{"formula": "triclinic TlAc2OsO8 (thallium actinium osmium oxide)", "sg": "P-1, No. 2", "xc": "r2SCAN shifted to the HSE06 gap", "RI (long-wavelength limit)": 2.47, "high-frequency dielectric constant": 6.09, "real refractive index (589 nm)": 2.54, "static electronic birefringence": 0.375, "birefringence at a wavelength of 589 nm": 0.733, "direct-transition absorption onset at α = 1 × 10⁴ cm⁻¹ [eV]": 1.53}
{"formula": "monoclinic BiSbTe3", "sg": "P2_1/m, No. 11", "xc": "r2SCAN+rVV10 shifted to the HSE06 gap", "RI (long-wavelength limit)": 4.78, "high-frequency dielectric constant": 22.9, "real refractive index (589 nm)": 5.59, "static electronic birefringence": 0.530, "birefringence at a wavelength of 589 nm": 1.197, "direct-transition absorption onset at α = 1 × 10⁴ cm⁻¹ [eV]": 1.03}
{"formula": "monoclinic KSrCoCl5 (potassium strontium cobalt chloride)", "sg": "C2/c, No. 15", "xc": "r2SCAN+U+rVV10 shifted to the HSE06 gap", "RI (long-wavelength limit)": 1.61, "high-frequency dielectric constant": 2.60, "real refractive index (589 nm)": 1.63, "static electronic birefringence": 0.016, "birefringence at a wavelength of 589 nm": 0.017, "Abbe number": 43}
{"formula": "trigonal LuSnSbO6", "sg": "P312, No. 149", "xc": "r2SCAN shifted to the HSE06 gap", "RI (long-wavelength limit)": 1.89, "high-frequency dielectric constant": 3.58, "real refractive index (589 nm)": 1.92, "static electronic birefringence": 0.057, "birefringence at a wavelength of 589 nm": 0.058, "Abbe number": 46}
{"formula": "MgMnGa4Se8", "sg": "C2", "xc": "r2SCAN+rVV10 shifted to the HSE06 gap", "RI (long-wavelength limit)": 2.49, "high-frequency dielectric constant": 6.18, "real refractive index (589 nm)": 2.65, "static electronic birefringence": 0.002, "birefringence at a wavelength of 589 nm": 0.005, "Abbe number": 11}
{"formula": "SrMg30NiO32", "sg": "P4/mmm", "xc": "r2SCAN+U shifted to the HSE06 gap", "RI (long-wavelength limit)": 1.70, "high-frequency dielectric constant": 2.90, "real refractive index (589 nm)": 1.72, "static electronic birefringence": 0.000, "birefringence at a wavelength of 589 nm": 0.000, "Abbe number": 64}
{"formula": "PbMnSn2Cl8", "sg": "P-1", "xc": "r2SCAN+U+rVV10 shifted to the HSE06 gap", "RI (long-wavelength limit)": 2.06, "high-frequency dielectric constant": 4.23, "real refractive index (589 nm)": 2.14, "static electronic birefringence": 0.058, "birefringence at a wavelength of 589 nm": 0.061, "Abbe number": 17}
{"formula": "monoclinic Zn2Si2SbAs3", "sg": "C2, No. 5", "xc": "r2SCAN shifted to the HSE06 gap", "RI (long-wavelength limit)": 3.35, "high-frequency dielectric constant": 11.3, "real refractive index (589 nm)": 4.06, "static electronic birefringence": 0.088, "birefringence at a wavelength of 589 nm": 0.264, "direct-transition absorption onset at α = 1 × 10⁴ cm⁻¹ [eV]": 1.56}
{"formula": "triclinic PtC10N2H8Br2Cl2", "sg": "P-1, No. 2", "xc": "r2SCAN+rVV10 shifted to the HSE06 gap", "RI (long-wavelength limit)": 1.92, "high-frequency dielectric constant": 3.70, "real refractive index (589 nm)": 1.99, "static electronic birefringence": 0.392, "birefringence at a wavelength of 589 nm": 0.444, "Abbe number": 20}
{"formula": "orthorhombic NaMgF3 (sodium magnesium fluoride)", "sg": "Cmcm, No. 63", "xc": "r2SCAN shifted to the HSE06 gap", "RI (long-wavelength limit)": 1.36, "high-frequency dielectric constant": 1.86, "real refractive index (589 nm)": 1.37, "static electronic birefringence": 0.008, "birefringence at a wavelength of 589 nm": 0.009, "Abbe number": 120, "experimental value": "NaMgF3 (Pnma): refractive index 1.364 (at 589 nm, 298 K, mean refractive index in sodium light); NaMgF3 (neighborite, Pnma): size of the birefringence 0.003 (at 589 nm)"}
{"formula": "rhombohedral Na4GaCr3O8 (sodium gallium chromium oxide)", "sg": "R-3m, No. 166", "xc": "r2SCAN+U shifted to the HSE06 gap", "RI (long-wavelength limit)": 1.89, "high-frequency dielectric constant": 3.59, "real refractive index (589 nm)": 1.93, "static electronic birefringence": 0.130, "birefringence at a wavelength of 589 nm": 0.142, "Abbe number": 38}
{"formula": "cubic NiSi64 (nickel silicide)", "sg": "P-43m, No. 215", "xc": "r2SCAN shifted to the HSE06 gap", "RI (long-wavelength limit)": 3.40, "high-frequency dielectric constant": 11.6, "real refractive index (589 nm)": 3.87, "direct-transition absorption onset at α = 1 × 10⁴ cm⁻¹ [eV]": 1.77, "calculated absorption onset energy minus bandgap [eV]": 0.78, "direct-transition absorption onset at α = 10 × 10⁴ cm⁻¹ [eV]": 2.90}
{"formula": "KHgI", "sg": "P4/nmm", "xc": "r2SCAN+rVV10 shifted to the HSE06 gap", "RI (long-wavelength limit)": 2.26, "high-frequency dielectric constant": 5.11, "real refractive index (589 nm)": 2.56, "static electronic birefringence": 0.152, "birefringence at a wavelength of 589 nm": 0.346, "direct-transition absorption onset at α = 1 × 10⁴ cm⁻¹ [eV]": 2.58}
{"formula": "monoclinic LiSrLuS3 (lithium strontium lutetium sulfide)", "sg": "C2/m, No. 12", "xc": "r2SCAN shifted to the HSE06 gap", "RI (long-wavelength limit)": 2.25, "high-frequency dielectric constant": 5.07, "real refractive index (589 nm)": 2.35, "static electronic birefringence": 0.057, "birefringence at a wavelength of 589 nm": 0.069, "Abbe number": 17}
{"formula": "Rb3TaS4", "sg": "Pnma", "xc": "r2SCAN+rVV10 shifted to the HSE06 gap", "RI (long-wavelength limit)": 1.99, "high-frequency dielectric constant": 3.96, "real refractive index (589 nm)": 2.08, "static electronic birefringence": 0.016, "birefringence at a wavelength of 589 nm": 0.018, "Abbe number": 15}
{"formula": "monoclinic C18H12Br2S4", "sg": "P2_1/c, No. 14", "xc": "r2SCAN+rVV10 shifted to the HSE06 gap", "RI (long-wavelength limit)": 2.10, "high-frequency dielectric constant": 4.42, "real refractive index (589 nm)": 2.55, "static electronic birefringence": 0.294, "birefringence at a wavelength of 589 nm": 0.814, "direct-transition absorption onset at α = 1 × 10⁴ cm⁻¹ [eV]": 2.48}
{"formula": "SrYbI4", "sg": "P2/m", "xc": "r2SCAN+rVV10 shifted to the HSE06 gap", "RI (long-wavelength limit)": 1.86, "high-frequency dielectric constant": 3.45, "real refractive index (589 nm)": 1.91, "static electronic birefringence": 0.043, "birefringence at a wavelength of 589 nm": 0.060, "Abbe number": 20}
{"formula": "monoclinic AgInGe2O6", "sg": "C2/c, No. 15", "xc": "r2SCAN shifted to the HSE06 gap", "RI (long-wavelength limit)": 1.91, "high-frequency dielectric constant": 3.67, "real refractive index (589 nm)": 1.98, "static electronic birefringence": 0.063, "birefringence at a wavelength of 589 nm": 0.068, "direct-transition absorption onset at α = 1 × 10⁴ cm⁻¹ [eV]": 2.68}
{"formula": "Ba2SeS", "sg": "I41/amd", "xc": "r2SCAN+rVV10 shifted to the HSE06 gap", "RI (long-wavelength limit)": 2.15, "high-frequency dielectric constant": 4.61, "real refractive index (589 nm)": 2.26, "static electronic birefringence": 0.000, "birefringence at a wavelength of 589 nm": 0.000, "Abbe number": 12}
{"formula": "tetragonal BaYCuCoO5", "sg": "P4mm, No. 99", "xc": "r2SCAN+U shifted to the HSE06 gap", "RI (long-wavelength limit)": 2.37, "high-frequency dielectric constant": 5.60, "real refractive index (589 nm)": 2.66, "static electronic birefringence": 0.183, "birefringence at a wavelength of 589 nm": 0.400, "direct-transition absorption onset at α = 1 × 10⁴ cm⁻¹ [eV]": 2.66}
{"formula": "Sr2TcO3N", "sg": "Cmcm", "xc": "r2SCAN shifted to the HSE06 gap", "RI (long-wavelength limit)": 3.72, "high-frequency dielectric constant": 13.8, "static electronic birefringence": 2.845, "birefringence at a wavelength of 589 nm": 2.653, "direct-transition absorption onset at α = 1 × 10⁴ cm⁻¹ [eV]": 1.21, "calculated absorption onset energy minus bandgap [eV]": 0.19}
{"formula": "cubic Ba2YTaS6 (barium yttrium tantalum sulfide)", "sg": "Fm-3m, No. 225", "xc": "r2SCAN+rVV10 shifted to the HSE06 gap", "RI (long-wavelength limit)": 2.82, "high-frequency dielectric constant": 7.96, "real refractive index (589 nm)": 3.67, "direct-transition absorption onset at α = 1 × 10⁴ cm⁻¹ [eV]": 1.71, "calculated absorption onset energy minus bandgap [eV]": 0.44, "direct-transition absorption onset at α = 10 × 10⁴ cm⁻¹ [eV]": 2.00}
{"formula": "cubic Li6PbI8 (lithium lead iodide)", "sg": "Fm-3m, No. 225", "xc": "r2SCAN+rVV10 shifted to the HSE06 gap", "RI (long-wavelength limit)": 2.14, "high-frequency dielectric constant": 4.59, "real refractive index (589 nm)": 2.24, "Abbe number": 17, "direct-transition absorption onset at α = 1 × 10⁴ cm⁻¹ [eV]": 4.04, "calculated absorption onset energy minus bandgap [eV]": 0.36}
{"formula": "trigonal BaBePH", "sg": "P3m1, No. 156", "xc": "r2SCAN shifted to the HSE06 gap", "RI (long-wavelength limit)": 2.77, "high-frequency dielectric constant": 7.68, "real refractive index (589 nm)": 3.10, "static electronic birefringence": 0.094, "birefringence at a wavelength of 589 nm": 0.065, "direct-transition absorption onset at α = 1 × 10⁴ cm⁻¹ [eV]": 2.77}
{"formula": "tetragonal Al2Se2S", "sg": "I4_1md, No. 109", "xc": "r2SCAN+rVV10 shifted to the HSE06 gap", "RI (long-wavelength limit)": 2.15, "high-frequency dielectric constant": 4.64, "real refractive index (589 nm)": 2.23, "static electronic birefringence": 0.005, "birefringence at a wavelength of 589 nm": 0.003, "Abbe number": 20}
{"formula": "triclinic W3TeO12", "sg": "P1, No. 1", "xc": "r2SCAN shifted to the HSE06 gap", "RI (long-wavelength limit)": 2.25, "high-frequency dielectric constant": 5.08, "real refractive index (589 nm)": 2.35, "static electronic birefringence": 0.043, "birefringence at a wavelength of 589 nm": 0.046, "Abbe number": 19}
{"formula": "cubic RbC10 (rubidium carbide)", "sg": "Im-3, No. 204", "xc": "r2SCAN shifted to the HSE06 gap", "RI (long-wavelength limit)": 3.69, "high-frequency dielectric constant": 13.7, "real refractive index (589 nm)": 3.06, "direct-transition absorption onset at α = 1 × 10⁴ cm⁻¹ [eV]": 0.85, "calculated absorption onset energy minus bandgap [eV]": 0.04, "direct-transition absorption onset at α = 10 × 10⁴ cm⁻¹ [eV]": 0.88, "experimental value": "electronic permittivity 7.1 (low-frequency limit of electronic response from energy loss function, EELS)"}
{"formula": "orthorhombic CsLi2(NH2)3", "sg": "Cmcm, No. 63", "xc": "r2SCAN+rVV10 shifted to the HSE06 gap", "RI (long-wavelength limit)": 1.66, "high-frequency dielectric constant": 2.76, "real refractive index (589 nm)": 1.69, "static electronic birefringence": 0.052, "birefringence at a wavelength of 589 nm": 0.072, "Abbe number": 32}
{"formula": "orthorhombic Ba2InGaO5 (barium indium gallium oxide)", "sg": "Imma, No. 74", "xc": "r2SCAN shifted to the HSE06 gap", "RI (long-wavelength limit)": 1.94, "high-frequency dielectric constant": 3.76, "real refractive index (589 nm)": 1.98, "static electronic birefringence": 0.024, "birefringence at a wavelength of 589 nm": 0.024, "Abbe number": 29}
{"formula": "monoclinic C10H20F2N2O2Si2", "sg": "P2_1/c, No. 14", "xc": "r2SCAN+rVV10 shifted to the HSE06 gap", "RI (long-wavelength limit)": 1.59, "high-frequency dielectric constant": 2.53, "real refractive index (589 nm)": 1.61, "static electronic birefringence": 0.094, "birefringence at a wavelength of 589 nm": 0.103, "Abbe number": 53}
{"formula": "monoclinic C8H12CuN6O8", "sg": "P2_1/c, No. 14", "xc": "r2SCAN+rVV10 shifted to the HSE06 gap", "RI (long-wavelength limit)": 1.68, "high-frequency dielectric constant": 2.81, "real refractive index (589 nm)": 1.70, "static electronic birefringence": 0.185, "birefringence at a wavelength of 589 nm": 0.196, "Abbe number": 41}
{"formula": "tetragonal PaI4F", "sg": "I4/m, No. 87", "xc": "r2SCAN+rVV10 shifted to the HSE06 gap", "RI (long-wavelength limit)": 2.14, "high-frequency dielectric constant": 4.58, "real refractive index (589 nm)": 2.33, "static electronic birefringence": 0.480, "birefringence at a wavelength of 589 nm": 0.663, "direct-transition absorption onset at α = 1 × 10⁴ cm⁻¹ [eV]": 2.55}